First-principles data

PBEsol run on NiAlAs [F4̄3m], same cell size and shape as NiAlP (remark: without LO-TO splitting) finished: ω_max(Γ) = 337 1/cm
r2SCAN run on scheelite scandium vanadate (remark: without LO-TO splitting) finished: ω_max(Γ) = 838 1/cm [observed: highest zone-centre phonon = 826.1 cm⁻¹ (powder, Raman)]
PBEsol run on Ga₃BP₄ [R3m] (remark: without LO-TO splitting) finished: ω_max(Γ) = 717 1/cm
PBEsol run on LiC₂O₂ [C2/m] (remark: without LO-TO splitting) finished: ω_max(Γ) = 1831 1/cm
PET-MAD-S 1.6 (machine-learned potential) run on full-Heusler TiRu₂Ge, +1.8% shear deformation between [110] and [001] (remark: without LO-TO splitting) finished: ω_max(Γ) = 237 1/cm
vdW-DF2 run on TiRuRhGe [F4̄3m], same cell size and shape as MnRuRhGe (remark: without LO-TO splitting) finished: ω_max(Γ) = 209 1/cm
EAM (force field) run on TiCuAl [P6₃/mmc] (remark: doubtful: it relaxed to a cell whose proportions differ from the given one's by over 8%; without LO-TO splitting) finished: ω_max(Γ) = 303 1/cm
rVV10 run on PtSeTe [C2/m], +1.5% shear strain between [010] and [001] (remark: without LO-TO splitting) finished: ω_max(Γ) = 193 1/cm
PBEsol run on NaIrS₂ [P3̄m1] (remark: without LO-TO splitting) finished: ω_max(Γ) = 343 1/cm
r2SCAN run on nickeline (nickel arsenide) [P6₃/mmc] (remark: without LO-TO splitting) finished: ω_max(Γ) = 285 1/cm
SevenNet-l3i5+D3(BJ) (machine-learned potential) run on SrAl₂ZrO₆ [R32] (remark: without LO-TO splitting) finished: ω_max(Γ) = 772 1/cm
HSE06 run on Pd2AgZn [Fm-3m], at 8 GPa (remark: without LO-TO splitting) finished: ω_max(Γ) = 215 1/cm